DFT results

Heusler LiPd₂Ge
functional: SCAN
volume: 13.4 Å3/atom

SrSe₂ (space group No. 15)
functional: AM05
volume: 28.7 Å3/atom

Zr₂MoAg (space group No. 123)
functional: MS-PBEl
volume: 19.4 Å3/atom

Sc₄Hf₁₂ON₁₅ (space group No. 229), no spin
functional: r2SCAN
volume: 11.5 Å3/atom

α-PbO2-type titanium(IV) oxide, +1.2% uniaxial strain along [010]
functional: r2SCAN
volume: 10.3 Å3/atom
experiment: unstrained TiO2 (P42/mnm): volume = 10.41 Å³/atom (diffraction)

NaSrInF₆ (space group No. 149)
functional: MS-PBEl
volume: 16.8 Å3/atom

ordered Zn₀.₅Cd₀.₅P₂ (space group No. 7)
functional: BEEF-vdW
volume: 22.2 Å3/atom

Zn5Ga (space group Amm2)
functional: r2SCAN
volume: 15.2 Å3/atom

Mg2CuGaSe4 (space group Ama2)
functional: PBEsol
volume: 23.8 Å3/atom

Ni₂Au (space group No. 227)
functional: AM05
volume: 12.4 Å3/atom

Ti₆In₂Se (space group No. 225)
functional: r²SCAN+SOC
volume: 18.9 Å3/atom

Ti₄PtZn (space group No. 123)
functional: LAK
volume: 16.6 Å3/atom

Y₂C₃Sb (space group No. 166)
functional: r²SCAN+rVV10
volume: 19.5 Å3/atom

Fr₂SiAs₂ (space group No. 72)
functional: r²SCAN+rVV10
volume: 36.5 Å3/atom

zinc-blende AlP (space group F-43m)
functional: optB88-vdW
volume: 20.8 Å3/atom

Rb₃YF₇ (space group No. 8)
functional: r2SCAN
volume: 19.9 Å3/atom